Computed values

Crystal & Space group & Case & Theory & Remark & Computed E_gap [eV] & measured \\
\hline
Zn4S3Te & P-4m2, tetragonal & - & SCAN & - & 1.5 & - \\
Al2CO & P-4m2 & - & r2SCAN meta-GGA & - & 1.4 & - \\
C5H3ClCuN2O2 & Pc, monoclinic & - & HSE06 hybrid DFT & - & 3.5 & - \\
europium(III) tungstate (Eu2W3O12) & C2/c, monoclinic & - & HSE06 hybrid DFT & - & 3.3 & - \\
β-GaSe & P63/mmc & +1.5% uniaxial strain along [1-100], other dimensions held & mTASK & - & 2.2 & unstrained GaSe (P63/mmc): band gap 1.94 eV (photoconductivity onset) \\
OsReZr3Si2 & I41md, tetragonal & - & r2SCAN meta-GGA & - & 0.0 & - \\
NiFeSb6 & C2/m, monoclinic & - & r2SCAN meta-GGA & - & 0.0 & NiFeSb6 (alloy, Im-3): band gap 0.16 eV (approximate) \\
Fe4KRbS6 & Amm2, orthorhombic & - & HSE06 hybrid DFT & - & 2.5 & - \\
ZnHgCd2Se3S & Pmm2, orthorhombic & - & M06-SX & - & 1.3 & - \\
NbCuCs2Se4 & Fddd, orthorhombic & lattice parameters and atomic positions from r2SCAN+rVV10 & r2SCAN0 & - & 3.4 & - \\
CeTl2P2S7 & P21/c, monoclinic & - & r2SCANh & - & 2.7 & - \\
PuRb2Cl6 & P63mc, hexagonal & - & HSE06 hybrid DFT & - & 2.8 & - \\
barium iron tantalate (Ba2FeTaO6) & Fm-3m, cubic & - & GW (G0W0@HSE06) & not the ground state & 3.5 & - \\
BiInPd2Zr2 & I-42d, tetragonal & - & r2SCAN meta-GGA & - & 0.5 & - \\
Al3Ga2BiAs6 & P3m1, trigonal & cell parameters taken from InGa2Al3As6 & r2SCAN+SOC & - & 0.3 & - \\
lithium manganese borate (LiMnBO3) & P-6, hexagonal & - & r2SCAN+U & - & 3.2 & - \\
WVNb2 & P4/mmm, tetragonal & - & r2SCAN meta-GGA & - & 0.0 & - \\
MoLuO3 & P-1, triclinic & spin polarization neglected & r2SCAN meta-GGA & - & 1.1 & - \\
SrNi2As2 & I4/mmm & - & HSE06 hybrid DFT & - & 0.0 & band gap 0 eV (a metal, no gap) \\
Au3Cu & Pmmn & - & HISS & - & 0.0 & Au3Cu (ordered L1_2, Pm-3m): band gap 0 eV (metallic, no gap) \\
C12H8MnN2Se3Sn & P-1, triclinic & - & HSE06 hybrid DFT & - & 2.3 & - \\
AlYLa2O6 & R-3, rhombohedral & - & DFT (PBEsol) & - & 4.3 & - \\
Sr2ZnO2Cl2 & C2/m & - & r2SCAN meta-GGA & - & 4.4 & Sr2ZnO2Cl2 (I4/mmm): band gap 3.66 eV (powder, 295 K, diffuse reflectance) \\
AlGaIn2As4 & Cm, monoclinic & - & PBEsol0 & - & 1.5 & - \\